Computed values

ordered Mg₀.₅Hg₀.₅Te (space group I4̄2d) / PBEsol / hole mass (harmonic mean over directions) 0.195 m_e / shear modulus (Hill average) 12.53 GPa / Young's modulus (Hill average) 33.93 GPa / elastic constant C11 48.02 GPa / elastic constant C12 33.28 GPa
Ga₄SnSb₂Te (space group I4̄2m) / r²SCAN+rVV10 and r²SCAN / elastic constant (C11) 79.2 GPa / elastic constant (C12) 38.2 GPa / elastic constant (C13) 36.5 GPa / elastic constant (C33) 79.6 GPa / elastic constant (C44) 38.5 GPa / elastic constant (C66) 40.0 GPa
K₃Pb₂NpSe₆ (space group C2/m) / r²SCAN+rVV10 / states at Fermi level with spin-orbit coupling 0.31 per eV per atom
B11 TiAu / r2SCAN / lattice constant a 3.325 Å / lattice constant c 6.088 Å / density 12.08 g/cm³ / mean distance to the nearest neighbour 2.720 Å [measured: a = 3.335, c = 6.028 Å]
RuZnSi₄ (space group I4/mcm), 99Ru Mössbauer spectroscopy / r2SCAN / isomer shift against Ru metal (Ru) -0.26 mm/s / quadrupole coupling (Ru) 0.08 mm/s / field gradient Vzz (Ru) 1.08 ×10²¹ V/m² / field gradient's asymmetry (Ru) 0.00
K₄OsO₄ (space group C2/m) / r2SCAN / mean spins with what they induce (Os) 2 μB
Si (space group Ia3̄), +1% biaxial strain in the (111) plane / PET-MAD-S 1.6 (machine-learned potential) / energy relative to the unstrained cell 2.290 meV/atom / mean in-plane stress, positive in tension 1.918 GPa
BaSr₂Ca₃Si₂Cl₄ (space group C2) / r2SCAN / mean distance from Ba to its 6 nearest neighbours 3.208 Å / mean distance from Ca to its 6 nearest neighbours 3.057 Å